r²SCAN+rVV10 predicts that Cs2PaSI5 (space group I4mm) has a theoretical E_g^dir of 1.86 eV and a theoretical SOC-corrected band gap of 1.57 eV.
MACE-MPA-0 (machine-learned potential) predicts that LaTaO4 (space group P2/c) has a mean atomic volume of 14.1 A^3/atom. When LaTaO4 (Cmc21) is measured, the volume is 13.63 Å³/atom (diffraction).
r2SCAN meta-GGA gives ScTaO4 (space group P1) a mean atomic volume of 11.8 A^3/atom.
r²SCAN+U gives Ba3NiTa2O9 (space group P-3m1) a mean atomic volume of 13.6 A^3/atom. Experimentally, Ba3NiTa2O9 (P-3m1) has a volume of 13.53 Å³/atom (diffraction).